DFT results

Task: estimate the GGA-PBEsol result for SrS2 in No. 71.
Answer: lowest optical phonon at the zone centre (negative if imaginary) 114.8 cm⁻¹, mean linear thermal expansion coefficient at 300 K 15.10 10⁻⁶/K, mean Grüneisen parameter at 300 K 1.314, heat capacity at constant pressure at 300 K 70.89 J/(mol K) and entropy at 298.15 K 108.27 J/(mol K)

Q: What does GGA-PBEsol give for Mo2WAl in No. 123?
A: The lowest optical phonon at the zone centre (negative if imaginary) is 138.9 cm⁻¹, the mean linear thermal expansion coefficient at 300 K is 6.496 10⁻⁶/K, the mean Grüneisen parameter at 300 K is 1.774, the heat capacity at constant pressure at 300 K is 95.76 J/(mol K) and the entropy at 298.15 K is 125.80 J/(mol K).

Q: What does r²SCAN give for WIr3 in No. 221?
A: The lowest optical phonon at the zone centre (negative if imaginary) is 103.6 cm⁻¹, the mean linear thermal expansion coefficient at 300 K is 6.850 10⁻⁶/K, the mean Grüneisen parameter at 300 K is 2.777, the heat capacity at constant pressure at 300 K is 99.60 J/(mol K) and the entropy at 298.15 K is 146.60 J/(mol K).

Q: What does PET-OMAD-S (machine-learned potential) give for TiNb in No. 227?
A: The lowest optical phonon at the zone centre (negative if imaginary) is 112.2 cm⁻¹, the mean linear thermal expansion coefficient at 300 K is 12.66 10⁻⁶/K, the mean Grüneisen parameter at 300 K is 1.946, the heat capacity at constant pressure at 300 K is 49.10 J/(mol K) and the entropy at 298.15 K is 78.26 J/(mol K).

In experiments on Ge (Fd-3m), the Grüneisen parameter is 0.8 (298 K) and the heat capacity is 23.2 J/(mol K) (historical 1886 measurement). In experiments on Ge (cubic, Fd-3m), the standard entropy is 31.1 J/(mol K) (298 K). In experiments on Ge (diamond, Fd-3m), the linear thermal expansion coefficient is 5.8 10⁻⁶/K.
Q: What does PET-OMAD-S (machine-learned potential) give for Ge in No. 63?
A: The lowest optical phonon at the zone centre (negative if imaginary) is 29.34 cm⁻¹, the mean linear thermal expansion coefficient at 300 K is 9.134 10⁻⁶/K, the mean Grüneisen parameter at 300 K is 0.936, the heat capacity at constant pressure at 300 K is 23.45 J/(mol K) and the entropy at 298.15 K is 34.75 J/(mol K).

Task: estimate the PET-OMAD-S (machine-learned potential) result for YNiSiN in No. 129.
Answer: lowest optical phonon at the zone centre (negative if imaginary) 131.3 cm⁻¹, mean linear thermal expansion coefficient at 300 K 9.922 10⁻⁶/K, mean Grüneisen parameter at 300 K 1.771, heat capacity at constant pressure at 300 K 83.88 J/(mol K) and entropy at 298.15 K 89.12 J/(mol K)

Q: What does GGA-PBEsol give for MgCd2Se3 in P-3m1?
A: The lowest optical phonon at the zone centre (negative if imaginary) is 46.94 cm⁻¹, the mean linear thermal expansion coefficient at 300 K is 20.75 10⁻⁶/K, the thermal expansion coefficient across the c axis at 300 K is 20.37 10⁻⁶/K, the thermal expansion coefficient along the c axis at 300 K is 21.50 10⁻⁶/K, the mean Grüneisen parameter at 300 K is 2.328 and the heat capacity at constant pressure at 300 K is 151.32 J/(mol K).

Q: What does r²SCAN give for Mo2RhNi in No. 47?
A: The lowest optical phonon at the zone centre (negative if imaginary) is 129.6 cm⁻¹, the mean linear thermal expansion coefficient at 300 K is 7.716 10⁻⁶/K, the mean Grüneisen parameter at 300 K is 2.177, the heat capacity at constant pressure at 300 K is 97.32 J/(mol K) and the entropy at 298.15 K is 125.12 J/(mol K).

Task: estimate the r²SCAN result for ordered Sc0.8In0.2N in No. 87.
Answer: lowest optical phonon at the zone centre (negative if imaginary) 170.7 cm⁻¹, mean linear thermal expansion coefficient at 300 K 7.967 10⁻⁶/K, thermal expansion coefficient across the c axis at 300 K 7.941 10⁻⁶/K, thermal expansion coefficient along the c axis at 300 K 8.018 10⁻⁶/K, mean Grüneisen parameter at 300 K 1.803 and heat capacity at constant pressure at 300 K 39.04 J/(mol K)

Measurements on AlNbO4 (C2/m) find a heat capacity of 98.88 J/(mol K) (polycrystal, 273 K, DSC).
Task: estimate the r²SCAN result for monoclinic AlNbO4.
Answer: lowest optical phonon at the zone centre (negative if imaginary) 125.5 cm⁻¹, mean linear thermal expansion coefficient at 300 K 3.127 10⁻⁶/K, mean Grüneisen parameter at 300 K 0.742, heat capacity at constant pressure at 300 K 104.40 J/(mol K) and entropy at 298.15 K 87.78 J/(mol K)

Task: estimate the PET-OMAD-S (machine-learned potential) result for TaW in No. 65.
Answer: lowest optical phonon at the zone centre (negative if imaginary) 123.7 cm⁻¹, mean linear thermal expansion coefficient at 300 K 6.134 10⁻⁶/K, mean Grüneisen parameter at 300 K 1.773, heat capacity at constant pressure at 300 K 48.42 J/(mol K) and entropy at 298.15 K 72.96 J/(mol K)

Task: estimate the PET-OMAD-S (machine-learned potential) result for La2YAlO6 in No. 148.
Answer: lowest optical phonon at the zone centre (negative if imaginary) 88.86 cm⁻¹, mean linear thermal expansion coefficient at 300 K 6.014 10⁻⁶/K, mean Grüneisen parameter at 300 K 0.982, heat capacity at constant pressure at 300 K 205.8 J/(mol K) and entropy at 298.15 K 230.2 J/(mol K)

Task: estimate the GGA-PBEsol result for Pb3SnTe4 in P4/mmm.
Answer: lowest optical phonon at the zone centre (negative if imaginary) 24.62 cm⁻¹, mean linear thermal expansion coefficient at 300 K 18.63 10⁻⁶/K, thermal expansion coefficient across the c axis at 300 K 17.65 10⁻⁶/K, thermal expansion coefficient along the c axis at 300 K 20.58 10⁻⁶/K, mean Grüneisen parameter at 300 K 2.033 and heat capacity at constant pressure at 300 K 204.08 J/(mol K)

As measured, MgSO4 (Cmcm) has a linear thermal expansion coefficient of 12.5 10⁻⁶/K (300 K, neutron powder diffraction) and a linear thermal expansion coefficient of 24.3 10⁻⁶/K (along c, 300 K, neutron powder diffraction). As measured, MgSO4 (phase not stated) has a heat capacity of 23.06 cal/(mol K) (298 K).
Task: estimate the PET-OMAD-S (machine-learned potential) result for MgSO4 in I41/amd.
Answer: lowest optical phonon at the zone centre (negative if imaginary) 89.46 cm⁻¹, mean linear thermal expansion coefficient at 300 K 15.41 10⁻⁶/K, thermal expansion coefficient across the c axis at 300 K 20.17 10⁻⁶/K, thermal expansion coefficient along the c axis at 300 K 5.905 10⁻⁶/K, mean Grüneisen parameter at 300 K 1.491 and heat capacity at constant pressure at 300 K 100.44 J/(mol K)

Task: estimate the GGA-PBEsol result for MgCd3O4 in P-43m.
Answer: lowest optical phonon at the zone centre (negative if imaginary) 78.75 cm⁻¹, mean linear thermal expansion coefficient at 300 K 2.052 10⁻⁶/K, mean Grüneisen parameter at 300 K 0.296, heat capacity at constant pressure at 300 K 164.88 J/(mol K) and entropy at 298.15 K 207.36 J/(mol K)

Q: What does PET-OMAD-S (machine-learned potential) give for Ta3Cu in No. 65?
A: The lowest optical phonon at the zone centre (negative if imaginary) is 59.81 cm⁻¹, the mean linear thermal expansion coefficient at 300 K is 9.237 10⁻⁶/K, the mean Grüneisen parameter at 300 K is 1.988, the heat capacity at constant pressure at 300 K is 97.96 J/(mol K) and the entropy at 298.15 K is 157.72 J/(mol K).

Q: What does GGA-PBEsol give for Ti4CN3 in No. 47?
A: The lowest optical phonon at the zone centre (negative if imaginary) is 184.4 cm⁻¹, the mean linear thermal expansion coefficient at 300 K is 6.435 10⁻⁶/K, the mean Grüneisen parameter at 300 K is 1.775, the heat capacity at constant pressure at 300 K is 145.84 J/(mol K) and the entropy at 298.15 K is 111.84 J/(mol K).

Q: What does PET-OMAD-S (machine-learned potential) give for BiInTe2 in R-3m?
A: The lowest optical phonon at the zone centre (negative if imaginary) is 59.62 cm⁻¹, the mean linear thermal expansion coefficient at 300 K is 18.89 10⁻⁶/K, the mean Grüneisen parameter at 300 K is 1.610, the heat capacity at constant pressure at 300 K is 101.28 J/(mol K) and the entropy at 298.15 K is 207.56 J/(mol K).

Experimentally, Si (cubic, Fd-3m) at ambient pressure has a heat capacity of 20 J/(mol K) (single crystal).
Task: estimate the GGA-PBEsol result for Si in Ia-3 (at 2 GPa).
Answer: lowest optical phonon at the zone centre (negative if imaginary) 137.7 cm⁻¹ and heat capacity at constant pressure at 300 K 20.43 J/(mol K)

When FeAs2 (Pnnm) is measured, the heat capacity is 17.8 cal/(mol K) (283 to 373 K) and the standard entropy is 80.06 J/(mol K) (loellingite, 298 K).
Q: What does GGA-PBEsol give for löllingite (FeAs2)?
A: The lowest optical phonon at the zone centre (negative if imaginary) is 128.5 cm⁻¹, the mean linear thermal expansion coefficient at 300 K is 7.620 10⁻⁶/K, the mean Grüneisen parameter at 300 K is 1.428, the heat capacity at constant pressure at 300 K is 67.92 J/(mol K) and the entropy at 298.15 K is 76.05 J/(mol K).

Task: estimate the r²SCAN result for Ca3SnSe4 in No. 65.
Answer: lowest optical phonon at the zone centre (negative if imaginary) 55.56 cm⁻¹, mean linear thermal expansion coefficient at 300 K 16.37 10⁻⁶/K, mean Grüneisen parameter at 300 K 1.720, heat capacity at constant pressure at 300 K 196.96 J/(mol K) and entropy at 298.15 K 305.20 J/(mol K)

Task: estimate the GGA-PBEsol result for Pd2PtAl in P4/mmm.
Answer: lowest optical phonon at the zone centre (negative if imaginary) 105.0 cm⁻¹, mean linear thermal expansion coefficient at 300 K 10.19 10⁻⁶/K, mean Grüneisen parameter at 300 K 2.325, heat capacity at constant pressure at 300 K 96.52 J/(mol K) and entropy at 298.15 K 135.24 J/(mol K)

As measured, NiS (R3m) has a linear thermal expansion coefficient of 14.5 10⁻⁶/K (295 K), a heat capacity of 47.1 J/(mol K) (γ, 298.15 K) and a standard entropy of 12.66 cal/(mol K) (γ, 298 K, extrapolated below 51 K, low-temperature calorimetry).
Q: What does PET-OMAD-S (machine-learned potential) give for millerite (NiS) in No. 160?
A: The lowest optical phonon at the zone centre (negative if imaginary) is 160.2 cm⁻¹, the mean linear thermal expansion coefficient at 300 K is 10.28 10⁻⁶/K, the mean Grüneisen parameter at 300 K is 1.579, the heat capacity at constant pressure at 300 K is 45.06 J/(mol K) and the entropy at 298.15 K is 50.70 J/(mol K).

Task: estimate the PET-OMAD-S (machine-learned potential) result for CaAuO2 in No. 12.
Answer: lowest optical phonon at the zone centre (negative if imaginary) 72.99 cm⁻¹, mean linear thermal expansion coefficient at 300 K 11.59 10⁻⁶/K, mean Grüneisen parameter at 300 K 1.371, heat capacity at constant pressure at 300 K 85.48 J/(mol K) and entropy at 298.15 K 104.00 J/(mol K)